At the r²SCAN level, orthorhombic dicalcium silicide shows a K0 of 39 GPa.
According to B3LYP, bismuth zinc oxyborate (Pba2, No. 32) has a K0 of 87 GPa.
According to r²SCAN, BaPtGaSn2 (I4mm) has a K0 of 68 GPa.
At the r²SCAN+rVV10 level, InSbTe2 (R-3m) shows a K0 of 40 GPa.
At the r²SCAN level, cesium manganese ferrocyanide (Fm3̄m, No. 225) shows a K0 of 55 GPa.
At the SOGGA level, ordered AlSb₀.₅As₀.₅ (R3̄m, No. 166) shows a K0 of 58 GPa.
At the r²SCAN level, CaAl9ZrO15(BO3) (P63/m) shows a K0 of 219 GPa.
At the r²SCAN level, Mg₂CoSn₂ (P2₁/m, No. 11) shows a K0 of 58 GPa.
At the r²SCAN level, MgScHf₂N₄ (Imma, No. 74) shows a K0 of 223 GPa.
According to r²SCAN, Hf2GeSi (Amm2) has a K0 of 150 GPa.
At the r²SCAN+U level, VO2 (Pnma) shows a K0 of 16 GPa. In experiments on VO2 (monoclinic M1, P21/c), the bulk modulus is 194 GPa (single crystal, 300 K, single-crystal XRD equation of state).
At the r²SCAN+rVV10 level, GeSb₂Se₄ (R3m, No. 160) shows a K0 of 37 GPa.